amorphous Sb60As8S32 was studied in r2SCAN+rVV10 (remark: a learned potential made the glass; this method failed its lab check; its conductivities tend to be low), where its 100 K thermal conductivity by the Allen-Feldman (AF) method equals 0.152 W/m-K, its 150 K thermal conductivity by the Allen-Feldman (AF) method equals 0.162 W/m-K, its 200 K thermal conductivity by the Allen-Feldman (AF) method equals 0.166 W/m-K, its 250 K thermal conductivity by the Allen-Feldman (AF) method equals 0.168 W/m-K, its 400 K thermal conductivity by the Allen-Feldman (AF) method equals 0.171 W/m-K and its 500 K thermal conductivity by the Allen-Feldman (AF) method equals 0.171 W/m-K.
cubic Nb3Sn was studied in DFT (PBEsol), where its atomic volume equals 18.1 A^3/atom. Experiment gives Nb3Sn (Pm-3n) a volume of 18.33 Å³/atom (diffraction).
Within r2SCAN+rVV10, the Pmc21 AlGaN2(100) [wurtzite (11-20)]/F-43m BN(110) interface is found to have a W_sep of 1.27 J m-2, a shortest nearest-neighbor distance across the interface of 1.45 angstrom and an interface dipole potential of -0.99 eV.
Sr2ScZrAs4 (space group P2/m) was studied in r2SCAN+rVV10, where its Fermi-level DOS projected onto Sr 4d orbitals (per eV per Sr atom) equals 0.16, its Fermi-level DOS projected onto Sc 3d orbitals (per eV per Sc atom) equals 0.15, its Fermi-level DOS projected onto Zr 4d orbitals (per eV per Zr atom) equals 0.16, its Fermi-level DOS projected onto As 4s orbitals (per eV per As atom) equals 0.005 and its Fermi-level DOS projected onto As 4p orbitals (per eV per As atom) equals 0.46.
hexagonal Sc2Fe3Ru (space group P63/mmc) was studied in DFT (PBEsol) (remark: the magnetic order is undecided), where its magnetic moment equals 0.00 Bohr magnetons per atom.
Within r2SCAN+rVV10, tetragonal NaPbAcCl6 (space group P42nm) is found to have a calculated E_gap of 4.91 eV.
Within r2SCAN+rVV10 and r2SCAN, monoclinic Ag2CdSnSe2S2 (space group C2) (remark: signs depend on the cell's orientation) is found to have a piezoelectric modulus d34 of -12.8 pC/N and a piezoelectric modulus d36 of -13.0 pC/N.
RbCaCO3F (space group P-6m2) was studied in SevenNet-0 (machine-learned potential), where its E_form equals -2.45 eV/atom.
Within r2SCAN+rVV10 shifted to the HSE06 gap, K4BaBr6 (space group Cmcm) is found to have a real part of the refractive index for E ∥ a at 589 nm of 1.71, a refractive index for 589 nm light polarised parallel to the b-axis of 1.69 and a RI at 589 nm (along c) of 1.69.
R-3m PtCoO2(0001) on Pmc21 InGaN2(010) [wurtzite (10-10)] was studied in r2SCAN+rVV10, where its shortest nearest-neighbor distance across the interface equals 2.05 angstrom and its interface dipole potential equals 0.41 eV.
Within DFT (PBEsol), a (331) slab of cubic DyPdAgZn (space group F-43m) is found to have a γ_surf of 1.14 J m-2.
Sc3Rh4Al (space group R-3m) was studied in r2SCAN meta-GGA, where its ε″ (interband, 3 eV) equals 7.9 and its ε″ (interband, 5 eV) equals 16.
Within r2SCAN meta-GGA, monoclinic TaV5C3 (space group C2/m) is found to have an electric field gradient V_zz at Ta of 40.9 ×10²¹ V/m², a Ta-site field-gradient asymmetry parameter of 0.93, a magnitude of the Ta quadrupole coupling constant of 3135 MHz and a highest zero-field quadrupole resonance frequency of the Ta nuclei of 609 MHz.
tetragonal MnNiIrGa (space group I-4m2) was studied in r2SCAN meta-GGA, where its bare intraband plasma frequency ħω_p equals 2.88 eV, its smallest principal Drude plasma energy ħω_p equals 2.53 eV, its lowest plasmon excitation energy equals 16.74 eV, its solar absorptance at zero transmittance equals 40 %, its fraction of daylight transmitted by a 10-nm-thick film equals 14 % and its spectral extent of optical hyperbolicity equals 0.00 eV.
Within r2SCAN+U, a (101) slab of layered perovskite K2MnF4 (terminated by a half-occupied layer of F over K) is found to have an unoccupied surface-state depth (E_c − E_ss) of 0.33 eV and a half the trace of the surface stress tensor (tensile positive) of -0.1 N/m.
cubic Cd4Te3Se (space group P-43m) was studied in r2SCAN meta-GGA, where its Fröhlich polaron binding energy E_p (hole) equals 17 meV and its electron polaron binding energy (Fröhlich model) equals 7 meV.
Within r2SCAN meta-GGA, monoclinic BaPdF5 (space group C2/c) is found to have an electron DOS mass m_de of 4.7 mₑ, an effective density of states in the conduction band at 300 K of 2.5e+20 per cm³, an energy separation to the next conduction band of the same spin of 0.47 eV, a hole effective mass of 0.66 mₑ, a m_h* (DOS) of 6.9 mₑ and an effective valence band density of states (300 K) of 4.6e+20 per cm³.
rhombohedral B5P3AsSb (space group R3m) was studied in PBE0, where its calculated smallest direct gap equals 3.181 eV.
Ta5Nb6Sb (space group Immm) was studied in r2SCAN meta-GGA, where its L* equals 77, its CIE a* equals 3, its yellowness (b*) equals 5 and its chroma C* equals 6.
Within r2SCAN+U+rVV10, triclinic K2PbCrCl6 (space group P-1) is found to have an effective mass of holes at an angle of 19° to [101] of 2.1 mₑ and a hole mass m_h at 11° off the b-axis of 4.3 mₑ.
orthorhombic NbNi2 (space group Immm) was studied in LDA (VWN), where its mean density of states in a window of roughly ±0.2 eV centred on E_F equals 0.735 states/eV per atom and its Fermi-surface average of v_F equals 3.612 10⁵ m/s.
trigonal Ir3Ge2 (space group P-3m1) was studied in DFT (PBEsol), where its E_form equals -0.16 eV/atom.
tetragonal Sc2HfZr3Zn6 (space group I4mm) (-2% biaxial strain in the (001) plane) was studied in DFT (PBEsol), where its atomic volume equals 17.6 A^3/atom.
Within r2SCAN+rVV10, orthorhombic BiInTe (space group Pnma) (at 600 K) is found to have a median group velocity of heat-carrying phonons along the direction of lowest thermal conductivity of 0.78 km/s and a median lifetime of phonons carrying heat along the worst-conducting direction of 21 ps.